Within r2SCAN+rVV10, NaTl3Np3S8 (R-3m) is found to have an effective density of valence states at 300 K of 3.9e+19 per cm³, a distance to the next valence band of its spin of 0.06 eV and a distance to the valence top of the other spin of 0.00 eV.

CrCmPoO6 (P-31c) was studied in r2SCAN, where its energy above hull equals 137 meV/atom, its cohesive energy equals 4.98 eV/atom, its density equals 8.25 g/cm³, its net moment equals 0.00 μB per formula unit and its formation energy with spin-orbit coupling equals -1.948 eV/atom.

Within r2SCAN + spin-orbit coupling, free carriers (electrons) in CaFe2O4-type strontium yttrate is found to have a highest power factor over relaxation time (300 K) of 4.1 ×10¹⁰ W/(m K² s), a highest power factor over relaxation time (600 K) of 12 ×10¹⁰ W/(m K² s) and a highest power factor over relaxation time (900 K) of 19 ×10¹⁰ W/(m K² s).

Pt2Cu5Au2 (C2/m) was studied in r2SCAN, where its states at the Fermi level equals 0.29 per eV per atom.

Within r2SCAN, tetragonal BaZn2Si2 (#139) is found to have a resistivity times mean free path along worst axis of 38.3 ×10⁻¹⁶ Ω m².

Within r2SCAN+U+rVV10, HfVI6 (P-31m) is found to have an electron density of states mass of 4.8 m_e, an effective density of conduction states at 300 K of 2.6e+20 per cm³, a distance to the next conduction band of its spin of 0.22 eV, a hole mass of 8.6 m_e, a hole density of states mass of 12 m_e and an effective density of valence states at 300 K of 1e+21 per cm³.

Within r2SCAN, trigonal Ra2Ba3Ta4O15 (#164) is found to have a formation energy of -3.3 eV/atom.

tetragonal ZrCr2Al4 (#139) was studied in r2SCAN, where its quadrupole coupling size (Cr) equals 10.9 MHz, its highest NQR line (Cr) equals 5.46 MHz, its field gradient Vzz (Al) equals -0.80 ×10²¹ V/m², its field gradient's asymmetry (Al) equals 0.81, its quadrupole coupling size (Al) equals 2.84 MHz and its highest NQR line (Al) equals 0.775 MHz.

The (010) surface plane of monoclinic Y2AlCrO6 (#14) (terminated by 2 O, with Y beneath) was studied in r2SCAN+U, where its outer atoms move out from slab middle (O) equals -0.21 Å.

Within r2SCAN, tetragonal La2Au2Sn (#127) is found to have a resistivity times mean free path along worst axis of 25.8 ×10⁻¹⁶ Ω m².

Within r2SCAN, orthorhombic Ag6Zn5Ga (#65) (remark: metallic, and in good metals electrons carry most of the heat) is found to have a bulk over shear modulus of 4.34, a longitudinal sound speed of 3.86 km/s, a transverse sound speed of 1.62 km/s, a mean sound speed of 1.83 km/s, a Debye temperature of 218 K and a minimum lattice thermal conductivity of 0.63 W/(m K).

Free carriers (electrons) in double perovskite LiLa2TaO6 was studied in r2SCAN + spin-orbit coupling, where its highest power factor over relaxation time (300 K) equals 9.6 ×10¹⁰ W/(m K² s), its highest power factor over relaxation time (600 K) equals 15 ×10¹⁰ W/(m K² s) and its highest power factor over relaxation time (900 K) equals 16 ×10¹⁰ W/(m K² s).

Within DD-RSH-CAM, Al on Zr's site in Zr2ON2 (P1) (site 1a at 0.79 0.32 0.04) is found to have a transition level above valence band (0/-1) of 0.86 eV and a transition level below conduction band (0/-1) of 2.08 eV.

SbSe (Imm2) (-1.5% biaxial strain in the (010) plane) was studied in HSE06+D3(BJ) (remark: doubtful: the k-mesh, or the interpolation on it, may be too coarse), where its density of states within about 0.2 eV of the Fermi level equals 0.035 states/eV per atom.

CaCu5Si2 (Immm) was studied in r2SCAN, where its plasma frequency equals 5.75 eV, its rms Fermi velocity equals 7.26 ×10⁵ m/s, its resistivity times mean free path equals 11.2 ×10⁻¹⁶ Ω m², its lowest plasma frequency equals 5.41 eV, its highest plasma frequency equals 6.08 eV and its resistivity times mean free path along best axis equals 10.1 ×10⁻¹⁶ Ω m².

Within r2SCAN, Ca2Pt4GeAs3 (P-4m2) is found to have a colour CIELAB (L*) of 74, a colour CIELAB (a*) of 7, a colour CIELAB (b*) of 9 and a colour CIELAB (C*) of 11.

Within r2SCAN, tetragonal RaAg6Se4 (#139) is found to have a volume of 24 Å³/atom.

trigonal Hf5NbC3 (#157) was studied in PBEsol+DMFT, where its largest lasting moment of a d shell in the paramagnet equals 0.115 μB, its largest instantaneous moment of a d shell equals 1.696 μB and its mass enhancement of the quasiparticles equals 1.019.

Within r2SCAN+U, orthorhombic KPu2Cl7 (#65) is found to have an energy above hull of 58 meV/atom and a density of 3.91 g/cm³.

cubic titanium disulphide (#227) was studied in LDA+U, where its volume equals 19 Å³/atom. In the lab, TiS2 (C2/m) shows a volume of 39.12 Å³/atom (diffraction).

Free carriers (electrons) in monoclinic Mg(NO3)2·2H2O (#14) was studied in r2SCAN + spin-orbit coupling, where its highest power factor over relaxation time (300 K) equals 8.5 ×10¹⁰ W/(m K² s), its highest power factor over relaxation time (600 K) equals 13 ×10¹⁰ W/(m K² s) and its highest power factor over relaxation time (900 K) equals 13 ×10¹⁰ W/(m K² s).

orthorhombic AgRhF4 (#65) was studied in r2SCAN+D3(BJ) (remark: without LO-TO splitting), where its highest zone-center phonon equals 526 cm-1.

Within r2SCAN, tetragonal Nb4VW5 (#123) is found to have a states at the Fermi level per eV per atom of its element (Nb 4d) of 0.44, a states at the Fermi level per eV per atom of its element (V 3d) of 0.85 and a states at the Fermi level per eV per atom of its element (W 5d) of 0.57.

HfTi2C (R-3m) was studied in r2SCAN, where its interband ε2 (0.5 eV) equals 93, its interband ε2 (0.75 eV) equals 51, its interband ε2 (1 eV) equals 26, its interband ε2 (1.25 eV) equals 19, its interband ε2 (1.5 eV) equals 13 and its interband ε2 (2 eV) equals 12.